DFT results

DFT (r2SCAN) predicts that LaNi9Si4 [I4/mcm] (remark: metallic, and in good metals electrons carry most of the heat) has a B/G ratio of 2.76, a longitudinal wave speed c_L of 6.17 km/s, a transverse sound velocity of 3.05 km/s, an average speed of sound of 3.43 km/s, a θ_Debye of 442 K and a minimum lattice thermal conductivity κ_min of 1.3 W m⁻¹ K⁻¹. In the lab, it shows a Debye temperature of 400 K (tetragonal ordered variant of NaZn13 type, calorimetric, relaxation calorimetry).